DFT results

Task: estimate the r²SCAN result for Mn2Tc3C (space group #213).
Answer: magnetic moment per atom 0.00 μB per atom

Task: estimate the HSE result for Ta2O5 (space group #65) (+2.4% (010) biaxial strain, out-of-plane dimension fixed).
Answer: calculated direct band gap 3.908 eV
As measured, unstrained Ta2O5 (Amm2) has a band gap of 4.0 eV (powder, diffuse reflectance).

Task: estimate the r²SCAN result for ZrCrGe (space group Pnma).
Answer: elastic constant C11 229 GPa, elastic constant C12 92.5 GPa, elastic constant C13 57.6 GPa, elastic constant C22 164 GPa, elastic constant C23 86.8 GPa and elastic constant C33 232 GPa

Task: estimate the GGA-PBEsol result for Sr2CaMgZn2N4 (space group Amm2).
Answer: cell volume per atom 16.6 A^3/atom